* Ti3Ir2Sn3 (P-62m): DFT-r2SCAN EFG V_zz (Ti) 5.40 ×10²¹ V/m², Ti-site field-gradient asymmetry parameter 0.08, magnitude of the Ti quadrupole coupling constant 32.3 MHz, highest Ti NQR frequency 6.91 MHz, EFG V_zz (Sn) -14.0 ×10²¹ V/m², Sn-site field-gradient asymmetry parameter 0.09
* chalcopyrite Ga0.5Al0.5As: DFT-r2SCAN Fröhlich coupling constant α for holes 0.233, E_bind of the hole polaron 9.4 meV, m_pol (holes) 0.52 m_e, mean LO phonon frequency ω_LO 40 meV
* YSc2InN4 (P4/mmm), +2% (001) biaxial strain, out-of-plane dimension fixed: DFT-PBEsol (remark: doubtful) min. optical phonon freq. at Γ (imag. as negative) -121.2 1/cm
* monoclinic BiCrO3: r2SCAN+U antiferromagnetic ordering temperature 67 K, T_ord (mean field) 106 K, Θ_CW -96 K, magnon bandwidth 20 meV, fastest spin-wave speed 7.8 km/s, magnon velocity (minimum) 2.7 km/s [experiment: Néel temperature = 114 K (with weak ferromagnetism), Curie-Weiss temperature = -351 K (fitted between 250 and 400 K, from the magnetic susceptibility, on a polycrystal)]
* MgMn5O9F (P1): r2SCAN+U E_hull 92 meV atom⁻¹, ρ_calc 4.13 g/cm³
* CaAl2O4 (P21/m): DFT-r2SCAN bulk elastic modulus 169 GPa
* YPd6Al (P4/mmm): DFT-r2SCAN minimum palladium–aluminum bond distance d_min 2.70 Å, smallest palladium–palladium separation d_min 2.70 Å, minimum yttrium–palladium bond distance d_min 2.86 Å
* fluorite-type CoSi2: DFT-r2SCAN bulk elastic modulus 198 GPa [experiment: CoSi2 (Fm-3m): bulk modulus = 158 GPa (298 K, 660 Å film on Si(100), from fitted C11 and C12, Brillouin scattering)]
* RbCdPuBr6 (P-31c): r2SCAN+U occupied Pu 5f band centre relative to the VBM -0.57 eV, 4p-projected electron count per Br site in the occupied bands 5.5, occupied Br 4p band centre relative to the VBM -1.93 eV
* Au8In2Sn (Immm): DFT-r2SCAN orbital-resolved DOS at E_F for Au 5d (eV⁻¹ per Au atom) 0.088, orbital-resolved DOS at E_F for In 5s (eV⁻¹ per In atom) 0.12, orbital-resolved DOS at E_F for In 5p (eV⁻¹ per In atom) 0.32, orbital-resolved DOS at E_F for Sn 5s (eV⁻¹ per Sn atom) 0.085, orbital-resolved DOS at E_F for Sn 5p (eV⁻¹ per Sn atom) 0.50
* PrPdI (P-3m1): r2SCAN+rVV10 smallest palladium–palladium separation d_min 2.62 Å, minimum praseodymium–palladium bond distance d_min 2.98 Å, minimum praseodymium–iodine bond distance d_min 3.30 Å
* Sr3(BO3)2 (R-3c), CB electrons: r2SCAN + SOC 300 K Seebeck coefficient when doped to 1e+18 carriers per cubic centimeter -400 μV K⁻¹, 300 K Seebeck coefficient when doped to 1e+19 carriers per cubic centimeter -210 μV K⁻¹, 300 K Seebeck coefficient when doped to 1e+20 carriers per cubic centimeter -67 μV K⁻¹
* C10H12I8N2Te (C2/c): r2SCAN+rVV10 average volume per atom 19.3 A^3/atom
* ZrVP (Pnma): DFT-r2SCAN C44 137 GPa, C55 106 GPa, C66 156 GPa
* ordered GaP0.5As0.5 (P3m1), (0001)-plane biaxial strain: -0.5%: WC theoretical lowest direct bandgap 0.847 eV [experiment: GaP0.5As0.5 (alloy, F-43m): smallest direct gap = 2.04 eV (polycrystal, 1e+17 carriers per cm³, 300 K, electroreflectance)]
* Zr2RuAl3 (P63/mmc): DFT-r2SCAN orbital-resolved DOS at E_F for Zr 4d (eV⁻¹ per Zr atom) 0.97, orbital-resolved DOS at E_F for Ru 4d (eV⁻¹ per Ru atom) 0.76, orbital-resolved DOS at E_F for Al 3p (eV⁻¹ per Al atom) 0.17